Simulation summary

With DFT-PBEsol, we obtain for FePt intermetallic (space group Pmma) a calculated energy gap of 0.0 eV. Measurements on FePt (P4/mmm) find a band gap of 0 eV (metallic, no gap).
With DFT-HSE06, we obtain for Li7Sr2CuN4 (space group Imm2) a calculated energy gap of 1.4 eV.
Calculations on AuIn (space group P21/m) with WC yield a calculated energy gap of 0.0 eV. Measurements on AuIn (phase not stated) find a band gap of 0 eV (a metal, no gap).
Calculations on C9H10ClNO3S (space group P-1) with r2SCAN+rVV10 yield a calculated energy gap of 3.9 eV.
Calculations on ordered GeSe0.5Te0.5 (space group Cm) ((001) biaxial strain, ε = -1.5%) with GW (G0W0 from r2SCAN) yield a calculated energy gap of 0.6 eV.
With DD-RSH-CAM+SOC, we obtain for BaSnF6 (space group R-3m) a calculated energy gap of 11.9 eV.
With DFT-HSE06, we obtain for MgScIrNi intermetallic (space group F-43m) a calculated energy gap of 0.0 eV.
Calculations on the neodymium rhenium oxide Nd3ReO7 (space group Cmcm) with DFT-HSE06 (remark: 4f levels left out) yield a calculated energy gap of 1.6 eV.
Calculations on Pb4HgSe3Te2 (space group R3m) with DFT-HSE06 (remark: doubtful: the cells may differ in a second way, such as a distortion that only some of them made, so their differences needn't come from the stated change) yield a calculated energy gap of 1.0 eV.
Calculations on MgAl7 (space group Fm-3m) with DFT-r2SCAN yield a calculated energy gap of 0.0 eV.
With an optimally tuned hybrid with spin-orbit coupling, we obtain for Y2MgTe4 (space group Fd-3m) a calculated energy gap of 1.6 eV.
With DFT-HSE06, we obtain for the sodium radium iridium oxide NaRa2IrO6 (space group Fm-3m) a calculated energy gap of 0.0 eV.
Calculations on WO2Cl2 (space group Pmc21) ((100) biaxial strain, ε = -2%) with M08-SO yield a calculated energy gap of 5.5 eV. When unstrained WO2Cl2 (Cc) is measured, the band gap is 2.8 eV (UV-vis diffuse reflectance).
With DFT-HSE06, we obtain for Pb2CuZnO4 (space group P4/mmm) a calculated energy gap of 0.0 eV.
With DFT-HSE06, we obtain for BaNi intermetallic (space group P63/mmc) a calculated energy gap of 0.0 eV.
With r2SCANh, we obtain for TiSn24Ge7O40 (space group P1) a calculated energy gap of 2.4 eV.